Calculations on antifluorite Na₂O with r²SCAN yield a volume of 13.8 Å³ per atom. In the lab, it shows a volume of 14.25 Å³/atom (diffraction).